First-principles data

| Crystal | Space group | Case | observed | Theory | Remark | Result |
|---|---|---|---|---|---|---|
| w-BN | - | - | BN (F-43m): volume = 5.91 Å³/atom (diffraction) | PBEsol | - | cell volume per atom 5.9 A^3/atom |
| Cd4MnS5 | R3m | - | - | r²SCAN+rVV10 | - | distance to the convex hull 13 meV/atom; crystal binding energy relative to isolated atoms 3.25 eV atom⁻¹; ρ_calc 4.55 g/cc |
| Bi3Sb2Te2 | C2/m, #12 | - | - | r²SCAN+rVV10 | - | 11 component of the elastic stiffness tensor in Voigt notation 51.1 GPa; 12 component of the elastic stiffness tensor in Voigt notation 31.5 GPa; 13 component of the elastic stiffness tensor in Voigt notation 27.8 GPa; 22 component of the elastic stiffness tensor in Voigt notation 60.1 GPa; 23 component of the elastic stiffness tensor in Voigt notation 27.6 GPa; 33 component of the elastic stiffness tensor in Voigt notation 65.4 GPa |
| ScZn2Al2 | I4/mmm | - | - | r2SCAN | - | cell volume per atom 17.0 A^3/atom |
| MnIn2AlSe6 (manganese indium aluminum selenide) | C2/c, #15 | - | - | r²SCAN+rVV10 | - | ω_p 0.37 eV; RMS Fermi velocity 1.39 ×10⁵ m/s; figure of merit ρ_0λ 565 ×10⁻¹⁶ Ω m²; minimum plasma frequency 0.24 eV; maximum plasma energy ħω_p 0.45 eV; best-axis ρλ 355 ×10⁻¹⁶ Ω m² |
| BaZr5P6 (barium zirconium phosphide) | P-3m1, #164 | (10-10) surface plane | - | r2SCAN | - | E_vac − E_F 3.67 eV |
| Sc-Zn-Sn compound ScZnSn | P63/mmc, #194 | - | - | r2SCAN | - | ω_p 2.32 eV; RMS Fermi velocity 4.94 ×10⁵ m/s; figure of merit ρ_0λ 45.7 ×10⁻¹⁶ Ω m²; minimum plasma frequency 2.00 eV; maximum plasma energy ħω_p 2.47 eV; best-axis ρλ 40.8 ×10⁻¹⁶ Ω m² |
| Li18ZnNi3Mn4C8O24F18 | P-1, #2 | - | - | a learned potential, quasi-harmonic to first order, on a structure that the potential relaxed and DFT didn't | - | mean linear thermal expansivity at room temperature calculated with a machine-learned force field (MLFF) 16.9 ppm/K; mean α_L (ML potential, 300–1000 K) 19.5 ppm/K; thermodynamic Grüneisen parameter at room temperature computed with a machine-learned interatomic potential 1.41; MLIP-predicted isochoric thermal pressure coefficient at room temperature 4.58 MPa/K |
| Th3P4-type La3Se4 | - | - | Debye temperature = 201 K (calorimetric, low-temperature heat capacity) | r²SCAN+rVV10 | - | phonon cut-off frequency ν_max 170 1/cm; phonon band centre 114 1/cm; Debye temp. (from avg. phonon frequency) 218 K; largest frequency gap in the phonon band structure 8 1/cm; vibrational zero-point energy 21.2 meV/atom; specific heat c_v at 298 K 0.232 J/(g K) |
| Li8As2Po | Immm | - | - | r2SCAN | - | distance to the convex hull 36 meV/atom; crystal binding energy relative to isolated atoms 2.70 eV atom⁻¹; ρ_calc 3.67 g/cc; energy of formation including the spin-orbit interaction -0.813 eV atom⁻¹ |
| SrCu6As2 | P4/mmm | - | - | r2SCAN | - | 11 component of the elastic stiffness tensor in Voigt notation 164 GPa; 12 component of the elastic stiffness tensor in Voigt notation 11.4 GPa; 13 component of the elastic stiffness tensor in Voigt notation 62.8 GPa; 33 component of the elastic stiffness tensor in Voigt notation 112 GPa; 44 component of the elastic stiffness tensor in Voigt notation 33.5 GPa; 66 component of the elastic stiffness tensor in Voigt notation 8.9 GPa |
| α-Cu3V2O8 | P-1 | Au substituting for Cu (4-fold site), 1 in 6 | - | r²SCAN+rVV10 | doubtful: it includes the strain energy of another functional's geometry | substitution energy 1.87 eV |
| AlLiKCsH6 | F-43m, #216 | - | - | r2SCAN | - | incompressibility 29 GPa |
| Nb-Co-Pd compound Nb2CoPd3 | C2, #5 | - | - | PBEsol | - | average nearest-neighbor distance around Pd (CN = 12) 2.748 angstrom; average nearest-neighbor distance around Co (CN = 12) 2.739 angstrom |
| VKCl2F2 | Cmmm, #65 | - | - | r²SCAN+U shifted to the HSE06 gap | - | photon energy at which the direct absorption coefficient reaches 1 μm⁻¹ 3.20 eV; computed absorption edge offset above E_g 0.04 eV; photon energy at which the direct absorption coefficient reaches 10 μm⁻¹ 3.32 eV; direct-transition absorption coefficient α(589 nm) 0.00 per μm; ideal solar cell efficiency for a 0.5 μm thick absorber with direct absorption only 2.1 % |
| h-MgO | P63/mmc | electrons | - | HSE06 + SOC | - | Seebeck coefficient at 600 K and a carrier concentration of 1e+18 cm⁻³ -458 μV/K; Seebeck coefficient at 600 K and a carrier concentration of 1e+19 cm⁻³ -263 μV/K; Seebeck coefficient at 600 K and a carrier concentration of 1e+20 cm⁻³ -99 μV/K |